Calculated properties

* Lu₃B₂N₃ in Cmmm: r²SCAN net spin moment 0.0 Bohr magnetons per atom
* PrOs₄Si₂ (praseodymium osmium silicide) in P4₂/mnm: GGA-PBE bulk modulus 230 GPa
* IrTaTe₄ (iridium tantalum telluride) in P2₁/m: r2SCAN+rVV10 plasmonic figure of merit −ε′/ε″ at 633 nm 0.00, spectral reflectance at 633 nm 39 %, daylight transmittance at a film thickness of 10 nm 31 %, polarization-dependent reflectance difference (633 nm) 8 points
* KNi₂S₃ (potassium nickel sulfide) in Cmcm: r²SCAN V/N 21 Å^3/atom
* intermetallic TiAl₃ in Cmmm: GGA-PBEsol V/N 16 Å^3/atom
* AlF3 in Pm-3m: r²SCAN V/N 12 Å^3/atom; vs observed: AlF3 (R-3c): volume 10.90 Å³/atom (diffraction)
* LaOs3Si2 in P6/mmm: r²SCAN V/N 17 Å^3/atom
* HgMoTe (mercury molybdenum telluride) in P6₃/mmc, spin-restricted: r2SCAN+rVV10 V/N 27 Å^3/atom
* α-HgI₂ in P4₂/nmc, free-standing 2D crystal, 1-layer: MACE-MPA-0+D3(BJ) (machine-learned potential) energy of cleavage 0.2 J m-2
* CsPdTe₂ (cesium palladium telluride) in C2/m: r2SCAN+rVV10 formation enthalpy -0.7 eV atom⁻¹
* SrCrO₂ (strontium chromium oxide) in P4/mmm: HSE calculated minimum direct energy gap 2.54 eV, density ρ 5.24 g cm⁻³
* Ti2NbN2 in Immm: r²SCAN formation enthalpy -1.5 eV atom⁻¹